DFT results

According to PBEsol, rhombohedral barium titanium oxide (BaTiO3) (R3m) (external pressure of 15 GPa) has an in-plane (⊥ c) coefficient of linear thermal expansion at 300 K of 7.551 10⁻⁶/K, a linear expansion coefficient α∥c at 300 K of 7.588 10⁻⁶/K, a constant-pressure heat capacity at 300 K of 99.60 J/(mol K) and a S at 298.15 K of 97.85 J/(mol K). As measured, BaTiO3 (P4mm) at ambient pressure has a linear thermal expansion coefficient of 15.7 10⁻⁶/K (single crystal, in the basal plane, 277 to 293 K), a linear thermal expansion coefficient of 6.2 10⁻⁶/K (single crystal, along c, 277 to 293 K) and a standard entropy of 107.95 J/(mol K) (298 K). As measured, BaTiO3 (tetragonal perovskite, P4mm) at ambient pressure has a heat capacity of 101 J/(mol K) (powder, 298 K, dynamic calorimetry).